First-principles data

r2SCAN shifted to the HSE06 gap predicts that Fr₃CmSb₂O₆ (space group #164) has a static index of refraction (electronic only) of 1.94, an ion-clamped dielectric constant of 3.75, a refractive index n (λ = 589 nm) of 2.00, a long-wavelength birefringence of 0.072, a Δn at 589 nm of 0.085 and an Abbe value of 21.
r²SCAN predicts that the (111) surface plane of Y₂ScCrS₆ (space group #14) (S termination above 3 S, from the bulk band edges) has a surface ionization potential of 6.1 eV.
r²SCAN gives Zr₂Co₂Pt (space group #127) a modulus of the cobalt nuclear quadrupole coupling e²Qq/h of 39.2 MHz and a highest Co NQR frequency of 8.35 MHz.
r2SCAN + spin-orbit coupling gives mobile electrons in PbNb₃S₆ (space group #193) (remark: The undoped crystal's own electrons and holes change the coefficient by 10 μV/K or more up to 10²¹ per cm³ at 300 K, up to 10²¹ at 600 K and up to 10²¹ at 900 K, and the second set's often at heavier doping and lower temperature too. Those values, of which some even have their sign reversed, hang on the overlap, and on giving electrons and holes the same relaxation time. r2SCAN can close a real gap. HSE06 gives these bands no gap) a Seebeck coefficient S at T = 600 K and doping concentration 1e+18 cm⁻³ of 29 μV/K, a Seebeck coefficient S at T = 600 K and doping concentration 1e+19 cm⁻³ of 29 μV/K, a Seebeck coefficient S at T = 600 K and doping concentration 1e+20 cm⁻³ of 29 μV/K and a Seebeck coefficient S at T = 600 K and doping concentration 1e+21 cm⁻³ of 38 μV/K.
GGA-PBEsol predicts that Y2NiZn (space group Amm2) (remark: without LO-TO splitting) has a highest Γ-point phonon frequency of 197 cm^-1.
r²SCAN gives SrNiCuGe2 (space group I-4m2) a 11 component of the elastic stiffness tensor in Voigt notation of 164 GPa, a 12 component of the elastic stiffness tensor in Voigt notation of 37.9 GPa, a 13 component of the elastic stiffness tensor in Voigt notation of 56.3 GPa, a 33 component of the elastic stiffness tensor in Voigt notation of 107 GPa, a 44 component of the elastic stiffness tensor in Voigt notation of 40.0 GPa and a 66 component of the elastic stiffness tensor in Voigt notation of 33.5 GPa.
r2SCAN+rVV10 gives tin monotelluride (space group #160) a main component Vzz of the EFG tensor at Sn of -0.79 ×10²¹ V/m², a quadrupole asymmetry parameter for tin of 0.00, a main component Vzz of the EFG tensor at Te of -0.85 ×10²¹ V/m² and a quadrupole asymmetry parameter for tellurium of 0.00.
r2SCAN+rVV10 predicts that P63/mmc C(0001) on Pm-3m Fe4N(111) has a work per unit area to separate the interface into two free surfaces of 1.08 J m⁻², a d_min (film–substrate) of 2.06 Å and a work function of C minus that of Fe₄N of -0.133 eV.
r2SCAN+U gives CdMnTeO₆ (space group #163) an electron DOS mass mde of 4.5 m_0, a CB effective density of states at 300 K of 2.4e+20 cm^-3, an energy offset of the next same-spin conduction band of 0.02 eV, an opposite-spin CB edge relative to the overall CB minimum of 0.14 eV, a hole eff. mass of 2.8 m_0 and a density-of-states mass md* for holes of 4.5 m_0.
r²SCAN predicts that Bi(SeO3)Cl (space group P212121) has an average self-force constant of Bi of 160 N/m, an average self-force constant of Se of 510 N/m, an average self-force constant of Cl of 51 N/m and an average self-force constant of O of 210 N/m.
r2SCAN+U predicts that CsCo(SO4)2 (space group P-1) has a 44 component of the elastic stiffness tensor in Voigt notation of 19.3 GPa, a 55 component of the elastic stiffness tensor in Voigt notation of 20.3 GPa, a 66 component of the elastic stiffness tensor in Voigt notation of 31.0 GPa, a 14 component of the elastic stiffness tensor in Voigt notation of 0.6 GPa, a 15 component of the elastic stiffness tensor in Voigt notation of -2.9 GPa and a 16 component of the elastic stiffness tensor in Voigt notation of 3.5 GPa.
r2SCAN+rVV10 gives the (001) surface plane of stannite Cu₂HgSiTe₄ (remark: may be polar) a surface energy γ of 0.9 J m⁻².
r2SCAN+rVV10 predicts that Cs₃Ag₂HgCl₉ (space group #164) has a free-carrier plasma energy without interband screening of 2.16 eV, a smallest eigenvalue of the unscreened plasma frequency tensor of 2.10 eV, a lowest bulk plasmon energy of 1.73 eV, an extent of the optically clear region above the plasmon energy of 1.55 eV, a total solar absorptance of an opaque surface of 68 % and a luminous transmittance of a 10 nm thick film of 93 %.
r2SCAN+U predicts that Ce4CI2Br3 (space group C2/m) has a net magnetization of 0.0 μB per atom.
r2SCAN+rVV10 predicts that Sc₂SeS₂ (space group #12) has a net magnetization of 0.0 μB per atom.
r²SCAN predicts that Mg₄HfN₄ (space group #60) (non-spin-polarized) has a ρ of 4.88 g cm⁻³ and a cohesive energy of 4.60 eV atom⁻¹.
r²SCAN gives HoAu₄ (space group #87) an average partial charge on holmium by Bader partitioning of 1.76 e and an average partial charge on gold by Bader partitioning of -0.44 e.
GGA-PBEsol predicts that MgCu₂ (space group #194) has a volume per atom of 14 Å³ per atom. Experiment gives MgCu2 (Fd-3m) a volume of 14.42 Å³/atom (diffraction).
PET-OMAD-S (machine-learned potential) gives ordered AlAs₀.₅Sb₀.₅ (space group #115) (-1.2% biaxial strain parallel to (001)) a wavenumber of the lowest-lying optical phonon at the Brillouin zone centre (negative if imaginary) of 76.95 cm^-1, a directionally averaged lattice thermal conductivity κL at 300 K of 36.32 W/m·K, a lattice thermal conductivity κ⊥ (normal to c) at 300 K of 37.23 W/m·K, a lattice thermal conductivity in the c direction at 300 K of 34.49 W/m·K and an isotopically pure lattice thermal conductivity κ_pure at 300 K, averaged over x, y and z of 36.88 W/m·K.
HISS gives YGaH₆ (space group #166) (+2% biaxial strain parallel to (0001)) a wavenumber of the lowest-lying optical phonon at the Brillouin zone centre (negative if imaginary) of -718.6 cm^-1.
r2SCAN+rVV10 gives TiTeSe4 (space group Imma) a 44 component of the elastic stiffness tensor in Voigt notation of 29.0 GPa, a 55 component of the elastic stiffness tensor in Voigt notation of 29.7 GPa and a 66 component of the elastic stiffness tensor in Voigt notation of 15.4 GPa.
r2SCAN+rVV10 with HSE06 band edges gives interstitial oxygen (Oᵢ) in dehydroxylated pyrophyllite (Al₂Si₄O₁₁) (at the defect's most favorable μ limit) (remark: further charges may be stable) an E_f(q = 0, EF = E_VBM) of 1.73 eV, an E_f(q = -1, EF = E_VBM) of 4.07 eV and an E_f(q = -2, EF = E_VBM) of 7.71 eV.
r2SCAN+rVV10 predicts that Er(101̄1) with a Nb(110) overlayer has a work per unit area to separate the interface into two free surfaces of 2.96 J m⁻², a d_min (film–substrate) of 2.94 Å and a work function of Nb minus that of Er of 1.40 eV.
r2SCAN+rVV10 gives CuIn₂PSe₂ (space group #119) an average phonon frequency of 160 cm^-1, a θD (from mean phonon frequency) of 307 K, a width of the largest phonon bandgap of 89 cm^-1, a zero-point energy of 29.8 meV/atom and a heat capacity per unit mass at constant volume and 298 K of 0.291 J/g·K.
GGA-PBEsol predicts that Ga₃AlAs₃Bi (space group #160) (remark: without LO-TO splitting) has a highest Γ-point phonon frequency of 330 cm^-1.
r2SCAN+rVV10 predicts that Nd₂O₃(0001) with an Au(111) overlayer has a d_min (film–substrate) of 2.52 Å and a dipole-induced potential shift at the interface of 0.953 eV.
r²SCAN gives the (011̄2) surface plane of MgPdF₆ (space group #148) (F termination above 2 F, from the bulk band edges) a surface ionization potential of 9.7 eV.
r2SCAN+rVV10 gives the 119Sn Mössbauer spectrum of Ba5Sn2As6 (space group Pbam) a tin isomer shift referenced to SnO₂ or CaSnO₃ of 1.74 mm/s, an electric quadrupole splitting at the tin nucleus of 0.55 mm/s, a main component Vzz of the EFG tensor at Sn of -6.24 ×10²¹ V/m² and a quadrupole asymmetry parameter for tin of 0.60.
r²SCAN predicts that Ca2MnAlS5 (space group Cmc21) has a pressure derivative of the band gap of -56.5 meV/GPa, a calculated slope of Eg versus the natural logarithm of volume of 2.85 eV, a calculated direct band gap deformation potential ∂Eg,dir/∂ln V of 2.76 eV, a volume scaling exponent of the magnetic moment of 0.24 and a bulk modulus B of 50.4 GPa.
r2SCAN+rVV10 gives NaH₂AsO₄·H₂O (space group #11) a centroid of the Na-projected phonon DOS of 184 cm^-1, a centroid of the H-projected phonon DOS of 1645 cm^-1, a centroid of the As-projected phonon DOS of 310 cm^-1 and a centroid of the O-projected phonon DOS of 437 cm^-1.
r2SCAN+D3(BJ) gives yttrium orthoscandate (space group #74) a ΔE relative to Pnma of 69.90 meV/atom.
r²SCAN predicts that the (010) surface plane of AgTl₃Te₂ (space group #14) (11.1 Å thick) has a CBM depth below vacuum of 3.7 eV.